According to r²SCAN+rVV10, triclinic C15H15CuN2O6P (P-1) has a number of 2p electrons per nitrogen atom in filled states of 3.6, a DOS-weighted average of E − E_VBM over occupied N 2p states of -5.32 eV, a number of 1s electrons per hydrogen atom in filled states of 0.6, a DOS-weighted average of E − E_VBM over occupied H 1s states of -6.10 eV, a number of 3d electrons per copper atom in filled states of 9.2 and a DOS-weighted average of E − E_VBM over occupied Cu 3d states of -1.90 eV. At the revM11 level, triclinic C10H6F6N2O2 (P-1) shows a calculated smallest valence-to-conduction band gap at the same k-point of 9.357 eV. At the r²SCAN+rVV10 level, single-layer HfS2 supported on Ta(100) (remark: the sheet didn't stay whole) shows a work of adhesion W_adh for rigid separation of 2.62 J m-2, a monolayer–substrate separation of 1.87 Å, a contact work function of 3.98 eV and a ΔE_vac on adding the sheet of 1.06 eV. According to r²SCAN, hexagonal Ga2V6P (P-62m) has a compression modulus of 112 GPa. According to r²SCAN+rVV10, glassy Si0.78B0.13Al0.09O0.405N0.99 (remark: a learned potential made the glass) has an average Born effective charge of Al of 2.74 e, an average Born effective charge of B of 2.04 e, an average Born effective charge of N of -2.29 e, an average Born effective charge of O of -1.96 e and an average Born effective charge of Si of 3.27 e. According to r²SCAN, orthorhombic SnHf2K2O7 (Pnma) has a density ρ of 6.44 g/cc, an energy above the convex hull of competing phases of 7 meV atom⁻¹ and a cohesive energy per atom of 5.96 eV/atom. According to GW (G0W0 from r²SCAN), rhombohedral RhMgF6 (R-3) has an energy separation between the spin-up and spin-down valence band maxima of 0.37 eV, a renormalisation factor Z at the valence-band maximum of 0.69 and a quasiparticle weight at the conduction band minimum of 0.71. At the r²SCAN level, cementite-type Pd3Si (temperature: 300 K) shows a median mean free path Λ of thermal energy carriers of 11 nm, a median v_g (heat carriers) of 2.0 km s⁻¹ and a median relaxation time of heat-carrying phonons of 5.2 ps. According to r²SCAN, BaNi2P2 (I4/mmm) has a ρλ along the worst axis of 27.1 ×10⁻¹⁶ Ω m². According to SevenNet-0+D3(BJ) (machine-learned potential), monoclinic Cd3PbSe2S2 (C2) has a compression modulus of 43 GPa. At the r²SCAN+rVV10 level, monoclinic C8H6O4 (P21/c) shows a number of 2p electrons per carbon atom in filled states of 2.3, a DOS-weighted average of E − E_VBM over occupied C 2p states of -6.40 eV, a number of 1s electrons per hydrogen atom in filled states of 0.6, a DOS-weighted average of E − E_VBM over occupied H 1s states of -6.90 eV, a number of 2p electrons per oxygen atom in filled states of 4.1 and a DOS-weighted average of E − E_VBM over occupied O 2p states of -5.85 eV. According to r²SCAN+U, rhombohedral BiFeO3 (bismuth ferrite) (R-3c) has a largest on-site spin moment (sphere-integrated) of 3.94 μ_B, a mean spin-splitting energy over the uppermost 1 eV of the occupied bands of 0.069 eV, a splitting between spin-up and spin-down bands averaged over the bottom 1 eV of empty states of 0.016 eV and a stabilization energy of the best altermagnetic state over the best competing magnetic state of 63 meV per magnetic atom. Experimentally, BiFeO3 (R3c) has an ordered moment of 3.9 μB (for Fe, give or take 0.2, including the spin that spreads onto neighbouring oxygen, at 5 K, by inelastic neutron scattering, on a single crystal). At the r²SCAN level, monoclinic ordered Ta0.5Nb0.5ON (C2/m) shows a number of 2p electrons per nitrogen atom in filled states of 4.1 and a DOS-weighted average of E − E_VBM over occupied N 2p states of -2.20 eV. According to r²SCANh, MnVO4 (C2/c) has a magnetic moment per atom of 0.0 μ_B/atom. According to r²SCAN, V2Se3 (C2/c) has an atomic volume of 20 Å³/atom. According to r²SCAN, zinc-blende ZnS (F-43m) has a compression modulus of 78 GPa. Experiment gives ZnS (F-43m) a bulk modulus of 76.9 GPa (sphalerite). At the r²SCAN level, tetragonal ordered CaCu2Sn0.5Ge1.5 (P-4m2) shows a width of the hyperbolic frequency range of 0.00 eV and an average interband ε₂ between 800 and 2500 nm of 26. At the r²SCAN with spin–orbit coupling level, electron carriers in orthorhombic Cs3OCl (Pnma) shows a Seebeck coefficient S at T = 600 K and doping concentration 1e+18 cm⁻³ of -466 uV/K, a Seebeck coefficient S at T = 600 K and doping concentration 1e+19 cm⁻³ of -272 uV/K and a Seebeck coefficient S at T = 600 K and doping concentration 1e+20 cm⁻³ of -114 uV/K. According to r²SCAN+rVV10, monoclinic AlBa2S4 (P21/m) has an elastic constant C11 of 49.2 GPa, an elastic constant C12 of 25.2 GPa, an elastic constant C13 of 29.0 GPa, an elastic constant C22 of 94.3 GPa, an elastic constant C23 of 28.2 GPa and an elastic constant C33 of 60.2 GPa. At the r²SCAN with spin–orbit coupling level, tetragonal TaRhO4 (I41md) (remark: The undoped crystal's own electrons and holes change the coefficient by 10 μV/K or more up to 10¹⁸ per cm³ at 900 K, and the second set's often at heavier doping and lower temperature too. Those values hang on the gap, and on giving electrons and holes the same relaxation time. r2SCAN usually makes a gap too narrow. HSE06 gives these bands a gap of 2.72 eV) shows a S_a (undoped, 600 K) of 281 uV/K, a S_a (undoped, 900 K) of 196 uV/K, a S_c (undoped, 600 K) of 70 uV/K and a S_c (undoped, 900 K) of 62 uV/K. According to r²SCAN, orthorhombic FeTiSi (Amm2) has an ε_2^inter(0.5 eV) of 42, an ε_2^inter(0.75 eV) of 40, an ε_2^inter(1 eV) of 35, an ε_2^inter(1.25 eV) of 28, an ε_2^inter(1.5 eV) of 26 and an ε_2^inter(2 eV) of 23. According to r²SCAN, antiperovskite InTb3N has an optical dielectric constant (real part, 633 nm) of 6.9 and an imaginary part of the dielectric constant at a wavelength of 633 nm of 33. At the HSE06 with spin–orbit coupling level, the junction between Zn0.1875Cd0.3125Mg0.5S and Ge on Ge(110) shows an E_v(Zn0.1875Cd0.3125Mg0.5S) - E_v(Ge) of -2.616 eV, a calculated bandgap of Zn0.1875Cd0.3125Mg0.5S of 3.364 eV and a calculated bandgap of Ge of 0.716 eV. According to HSE, trigonal Cd5CaAs4 (P-3m1) (at the lattice parameters of CaMg5As4) (remark: doubtful) has a calculated electronic band gap of 0.3 eV. According to r²SCAN, monoclinic Al2Sr3As4 (C2/m) (remark: doubtful: it includes the strain energy of another functional's geometry) has a formation enthalpy of -1.1 eV/atom. According to SOGGA, orthorhombic CuLi2Sr (Cmcm) has an atomic volume of 23 Å³/atom. At the r²SCAN+U level, triclinic Cr2Mn3Li5O10 (P-1) shows a convex hull distance ΔE_hull of 42 meV atom⁻¹ and a density ρ of 4.31 g/cc. According to r²SCAN, Gd3Pt2Si4 (C2/m) has an avg. Bader vol. (Gd) of 17.3 Å3, an avg. Bader vol. (Pt) of 27.4 Å3 and an avg. Bader vol. (Si) of 18.6 Å3. According to r²SCAN, AuCu3-type In3Y(111) (top layer In3Y, then In3Y) has an isotropic part of the surface stress tensor (positive for tension) of 2.0 N/m. According to r²SCAN, tetragonal ordered SrIn0.5Ga3.5(112) (P-4m2) (top layer 2 Ga, then Sr2InGa3) has a surface energy per unit area of 0.6 J m-2. According to r²SCAN+rVV10, tetragonal ZnAu3Ba2Sb4 (P-4m2) has a size of the Zn NMR quadrupolar coupling C_Q of 3.85 MHz and a frequency of the uppermost Zn NQR line of 1.16 MHz. According to r²SCAN, MgPd4PtAs (P4/mmm) has a reflectivity at 450 nm of 55 %, a reflectivity at 550 nm of 60 %, a reflectivity at 633 nm of 63 % and a reflectivity at 650 nm of 63 %.